Task: estimate the DFT (r2SCAN) result for RbB₂NbO₆ (No. 148) (on the lattice of KB2NbO6).
Answer: lowest optical phonon at the zone centre (negative if imaginary) 96.40 cm⁻¹, mean electronic relative permittivity 3.490, long-wavelength refractive index (mean over directions) 1.868 and birefringence (extraordinary less ordinary index) -0.295
Experimentally, unstrained RbB2NbO6 (phase not stated) has a refractive index of 1.802 (at 589 nm, greatest principal value).

Task: estimate the PET-OMAD-S (machine-learned potential) result for PtSrP₂ (No. 10) (on the lattice of SrPtAs2).
Answer: lowest optical phonon at the zone centre (negative if imaginary) 69.17 cm⁻¹

Q: What does DFT (PBEsol) give for NbAu2 (P6/mmm)?
A: The lowest optical phonon at the zone centre (negative if imaginary) is 56.53 cm⁻¹.

Task: estimate the DFT (r2SCAN) result for B₅P₂AsBi₂ (No. 5).
Answer: lowest optical phonon at the zone centre (negative if imaginary) 120.9 cm⁻¹, mean electronic relative permittivity 11.91 and long-wavelength refractive index (mean over directions) 3.451

Task: estimate the CHGNet 0.3.0 (machine-learned potential) result for InGaAl2N4 (I-4) (+3% biaxial strain in the (001) plane, other dimensions held).
Answer: lowest optical phonon at the zone centre (negative if imaginary) 150.5 cm⁻¹

Task: estimate the hybrid DFT (HSE06) result for Mo2BC (Amm2).
Answer: lowest optical phonon at the zone centre (negative if imaginary) 211.8 cm⁻¹

Task: estimate the DFT (r2SCAN) result for Al₃FeMn₂ (No. 123) (+2.25% shear strain between [001] and [110]).
Answer: lowest optical phonon at the zone centre (negative if imaginary) 149.2 cm⁻¹

Q: What does hybrid DFT (HSE06) give for PtAg₅ (No. 47)?
A: The lowest optical phonon at the zone centre (negative if imaginary) is 44.26 cm⁻¹.

Q: What does SevenNet-0 (machine-learned potential) give for Sn₂Cu₂Ni₃Co (No. 69) (at 1.5 GPa)?
A: The lowest optical phonon at the zone centre (negative if imaginary) is 40.03 cm⁻¹.

Task: estimate the SevenNet-0 (machine-learned potential) result for Mo₂InKO₈ (No. 164).
Answer: lowest optical phonon at the zone centre (negative if imaginary) -26.48 cm⁻¹

Q: What does DFT (PBEsol) give for clinosafflorite (CoAs₂)?
A: The lowest optical phonon at the zone centre (negative if imaginary) is 101.5 cm⁻¹, the mean lattice thermal conductivity at 300 K is 26.97 W/(m K) and the mean lattice thermal conductivity at 300 K with a single isotope of each element is 26.97 W/(m K).
In the lab, CoAs2 (P21/c) shows a thermal conductivity of 11.7 W/(m K) (polycrystal, 300 K, total thermal conductivity).

Task: estimate the GFN1-xTB (tight binding) result for ordered In₀.₈Al₀.₂P₀.₈As₀.₂ (No. 119).
Answer: lowest optical phonon at the zone centre (negative if imaginary) 33.25 cm⁻¹